First-principles data

We ran PET-MAD-S 1.6 (machine-learned potential) on MgBe2N2 (P-3m1) (+1% uniaxial strain along [0001]) and found that its average volume per atom is 7.6 A^3/atom. Experiment gives unstrained MgBe2N2 (P-3m1) a volume of 7.70 Å³/atom (diffraction).

When Co3Ga2Ge (Cmmm) is calculated with r²SCAN, the average volume per atom is 14.0 A^3/atom.

We ran r2SCAN+U on CaFeO(AsO4) (C2/c) and found that its average volume per atom is 12.2 A^3/atom.

When Tl3ZnF5 (P-43m) is calculated with r²SCAN, the average volume per atom is 21.0 A^3/atom.